C7H4BrNO (P21, No. 4); DD-r2SCANH; calculated VBM–CBM gap 5.1 eV
Ba2SrBN3 (P4/mmm, No. 123); GW (G0W0 from r2SCAN); calculated VBM–CBM gap 2.0 eV
Sr4BiSe2I (P2/m, No. 10); HSE06 hybrid DFT; calculated VBM–CBM gap 0.6 eV
BaLuCo4O7 (Cc, No. 9); HSE06 hybrid DFT; calculated VBM–CBM gap 2.0 eV
Ba2LuNbO6 (Fm-3m, No. 225); HSE06 hybrid DFT; calculated VBM–CBM gap 4.5 eV
ordered Mg0.2Cd0.4Hg0.4Te (Imm2, No. 44); HSE06 hybrid DFT; calculated VBM–CBM gap 1.1 eV
LiAc3Fe2O9 (P-3m1); HSE06 hybrid DFT; calculated VBM–CBM gap 0.0 eV
BeScAlSe4 (I-4, No. 82), in the unit cell of BeGaAlSe4; HSE06 hybrid DFT; calculated VBM–CBM gap 3.1 eV
TaZnGa2 (I-4m2, No. 119); r2SCAN meta-GGA; calculated VBM–CBM gap 0.0 eV
CoCuAl (P21/m, No. 11), (100) surface, film 7.7 angstroms in thickness; HSE06 hybrid DFT; calculated VBM–CBM gap 0.0 eV
ordered Cu2NiSi0.5Ge0.5O5 (Cm, No. 8), uniaxial [001] strain of +2.25%, laterally clamped; HSE06 hybrid DFT; calculated VBM–CBM gap 2.9 eV
tetragonal CHN; DFT-LDA; calculated VBM–CBM gap 6.2 eV
Sn2SBrCl (P2/c); HSE06 hybrid DFT; calculated VBM–CBM gap 1.4 eV
Ga2B4N3As3 (Amm2, No. 38); DD-PBE0+SOC; calculated VBM–CBM gap 0.9 eV
Lu3IrO6 (R-3), on the lattice of Sc3IrO6; r2SCAN meta-GGA; calculated VBM–CBM gap 2.8 eV
Sc6AsP2Sb3 (C2/m, No. 12), ε_biax = -1% in the (010) plane; HSE12s+SOC; calculated VBM–CBM gap 0.0 eV
In2BiAs (P-4m2); HSE06 hybrid DFT; calculated VBM–CBM gap 0.0 eV
LaC2 (Fmmm); HISS+SOC; calculated VBM–CBM gap 0.0 eV [lab value: LaC2 (I4/mmm): band gap 0 eV (a metal, no gap)]
PtS (R3m, No. 160); DFT (PBEsol); calculated VBM–CBM gap 0.0 eV [lab value: PtS (P42/mmc): band gap 0.64 eV (thermal gap)]
HfTi3N2 (C2/m); r2SCAN meta-GGA; calculated VBM–CBM gap 0.0 eV
2H-TaSe2 (P63/mmc), +3.38% shear strain between [1-100] and [0001]; rev-vdW-DF2; calculated VBM–CBM gap 0.0 eV [lab value: unstrained TaSe2 (P63/mmc): band gap 0 eV (a metal, no gap)]
In3Ga3PSb5 (Pmm2), -2.4% biaxial strain in the (001) plane; HSE06 hybrid DFT; calculated VBM–CBM gap 0.0 eV
Pb2Ge2SSe3 (I4/mmm), at 4 GPa; DFT (PBEsol); calculated VBM–CBM gap 0.0 eV
HfTi2S3 (P-62c, No. 190); HSE06 hybrid DFT; calculated VBM–CBM gap 0.0 eV